Computed values

formula  space group  case  theory  remark  result  lab value
PtAg₈(001)  I4/mmm, #139  4.0 Å film  r2SCAN+SOC  doubtful  mean density of states in a window of roughly ±0.2 eV centred on EF 0.272 states/eV per atom  -
Ta₂Zn₃Al  P6₃/mmc, #194  -  DFT (r2SCAN)  -  Vzz(Ta) -2.28 ×10²¹ V/m²; EFG asymmetry parameter η at the Ta site 0.00; unsigned quadrupole coupling constant (QCC) of Ta 175 MHz; highest nuclear quadrupole resonance frequency of tantalum 37.5 MHz; Vzz(Zn) 3.02 ×10²¹ V/m²; EFG asymmetry parameter η at the Zn site 0.36  -
Ba2CaAs2  P21/c  -  hybrid DFT (HSE06)  -  calculated smallest direct band-gap energy Eg,dir 2.11 eV; calculated Eg^SOC 2.09 eV  -
P₂Se  C2/m, #12  -  r2SCAN+rVV10  -  Vzz(Se) -51.3 ×10²¹ V/m²; EFG asymmetry parameter η at the Se site 0.26  -
YRhAl  P-62m  -  DFT (r2SCAN)  -  yttrium 4d density of states at the Fermi energy per eV per yttrium atom 0.72; rhodium 4d density of states at the Fermi energy per eV per rhodium atom 0.41; aluminum 3p density of states at the Fermi energy per eV per aluminum atom 0.59  -
VMo₄Si₃  I4/mcm, #140  -  DFT (r2SCAN)  -  V 3d electron count per atom (filled states) 4.0; occupied V 3d band center relative to the Fermi level -2.00 eV; Mo 4d electron count per atom (filled states) 5.4; occupied Mo 4d band center relative to the Fermi level -2.97 eV; Si 3p electron count per atom (filled states) 2.8; occupied Si 3p band center relative to the Fermi level -4.33 eV  -
monoclinic KCrF₃  -  -  hybrid DFT (HSE06)  -  size of the largest magnetic moment inside any chromium atomic sphere 3.12 μB  ordered moment = 3.34 μB (monoclinic perovskite (I112/m), for Cr, 10 K, neutron powder diffraction)
SrPH  P21/m  -  DFT (r2SCAN)  -  hole effective mass at 24° from the a* axis 0.56 m₀; hole effective mass perpendicular to that direction 0.50 m₀  -
Mg₅Pd  P31m, #157  platinum-on-palladium substitution (PtPd), 1 in 12  DFT (r2SCAN)  -  lattice parameter a 5.283 Å; cell parameter along the c axis 4.813 Å; average distance from the dopant site to its 12 nearest neighbors 2.962 Å; atomic volume change ΔΩ/Ω0 -0.241 %  -
Rb2ThUN4  P2/m  -  DFT (r2SCAN)  -  average Bader volume per Rb atom 25.1 Å³; average Bader volume per Th atom 19.9 Å³; average Bader volume per U atom 16.3 Å³; average Bader volume per N atom 16.7 Å³  -
BaAg2GeSSe3  P1  -1% uniaxial strain along [100]  DFT (r2SCAN)  -  lowest q = 0 optical phonon frequency ν_opt (minus sign if imaginary) 35.68 1/cm  -
infinite-layer CaCuO₂  -  -  r2SCAN+U  -  net spin moment 0.00 Bohr magnetons per atom  -
15R-SiC  -  arsenic-on-silicon substitution (AsSi), site 3a at 0 0 0.27, in the growth that favours it most  r2SCAN with HSE06 band edges  -  defect formation enthalpy with the Fermi energy at midgap 1.52 eV  -
SnSe2  R-3m  +3% uniaxial strain along [11-20]  HSE03  -  calculated Eg (direct) 1.075 eV  unstrained SnSe2 (CdI2 type (C6), P-3m1): smallest direct gap = 1.62 eV (direct transition, optical absorption)
KPmTe₄  P4/nbm, #125  -  r2SCAN+rVV10  4f levels left out  energy above the hull (EAH) 0.0 meV per atom; density ρ 5.59 g/cc; formation energy with SOC -1.124 eV/atom  -
PdNi₂B  Cmcm, #63  +1% biaxial strain in the (001) plane, other dimensions held  DFT (r2SCAN)  -  power reflection coefficient at 589 nm 63.60 %; n at 589 nm 2.201; Im(ñ) at 589 nm 3.734; n at 193 nm 1.523; Im(ñ) at 193 nm 1.772  -
Zn5S2SeTe2  Cm  +2% biaxial strain in the (001) plane  TASK  -  calculated Eg (direct) 2.378 eV  -
K₃Pr₂PmSe₆  C2/m, #12  -  hybrid DFT (HSE06)  4f levels left out  calculated smallest direct band-gap energy Eg,dir 3.05 eV  -
La₂O₂Te  I4/mmm, #139  on the r2SCAN structure  DD-RSH-CAM with spin-orbit coupling  -  calculated Eg 2.88 eV  -
Ag3Sn  Pm-3m  -  DFT (r2SCAN)  -  reflectivity at 450 nm 63 %; reflectivity at 550 nm 61 %; reflectivity at 633 nm 80 %; reflectivity at 650 nm 82 %  -
ScFeIn₂  Cmcm, #63  -  DFT (r2SCAN)  -  on-site magnetic moment m_Sc -0.23 μB; on-site magnetic moment m_Fe 2.63 μB  -
C₆H₁₄Cl₄N₄  Pnnm, #58  -  r2SCAN+rVV10 shifted to the HSE06 gap  -  refractive index extrapolated to infinite wavelength 1.76; ion-clamped dielectric constant 3.11; n at 589 nm 1.80; optical anisotropy Δn in the long-wavelength limit 0.145; double refraction for 589 nm light 0.161; Abbe number (νd) 32  -
Mn(SeO3)2  P21/c  -  r2SCAN+U  -  energy above the hull (EAH) 0.0 meV per atom; density ρ 4.07 g/cc  -
RbZn4(BO3)3  P2/c  Li on Zn's site, site 4g at 0.49 0.15 0.12, in the growth that favours it most  r2SCAN with HSE06 band edges  further charges may be stable  defect formation enthalpy with the Fermi energy at midgap 0.17 eV  -
LaGaIrO6  P-31c  at 600 K  DFT (r2SCAN)  -  phonon frequency at 50% of cumulative κ_lat (grain size 100 nm) 60 1/cm; phonon frequency at 90% of cumulative κ_lat (grain size 100 nm) 208 1/cm  -
Sr₂MgGe₂O₇  P4̄2₁m, #113  lanthanum-on-strontium substitution (LaSr), in the growth that favours it most  r2SCAN with HSE06 band edges  -  energy of formation for net charge +1 with the electron chemical potential at the VBM -3.50 eV; energy of formation for net charge -1 with the electron chemical potential at the VBM 6.21 eV  -
Y₂B  R3̄m, #166  -  PET-OMat-S (machine-learned potential)  doubtful: it relaxed to a cell whose proportions differ from the given one's by over 8%  ΔEf 0.03 eV/atom  -
AgAu₃Ga₂  C2/c, #15  -  DFT (r2SCAN)  -  400–700 nm absorption cross section per volume of a sphere in water in the small-particle limit 14 μm²/μm³; 700–1350 nm absorption cross section per volume of a sphere in water in the small-particle limit 2.9 μm²/μm³  -
Sc₄CoIn₃  P4/mmm, #123  -  r2SCAN + SOC  -  Co orbital moment for magnetization along the c axis 0.046 μB; mL(Co) with spins along the a direction 0.054 μB  -
Sc2NiIr5B2  P4/mbm  -  DFT (r2SCAN)  -  Vzz(Sc) -1.16 ×10²¹ V/m²; EFG asymmetry parameter η at the Sc site 0.13; unsigned quadrupole coupling constant (QCC) of Sc 6.19 MHz; highest nuclear quadrupole resonance frequency of scandium 1.32 MHz; Vzz(Ni) 3.95 ×10²¹ V/m²; EFG asymmetry parameter η at the Ni site 0.00  -
tetragonal MoSi₂(101) on trigonal Se(101̄0)  -  -  r2SCAN+rVV10 with HSE06 band edges  this method failed a lab check: a barrier's change between two metals on one substrate  Ec − EF at the interface 1.00 eV; EF − Ev at the interface 0.58 eV  -
SrCaPtAl  R3m  -  DFT (r2SCAN)  -  lattice parameter a 4.302 Å; cell parameter along the c axis 23.73 Å; density ρ 4.582 g/cc; mean NN distance 2.860 Å; shortest interatomic distance d_min 2.484 Å  -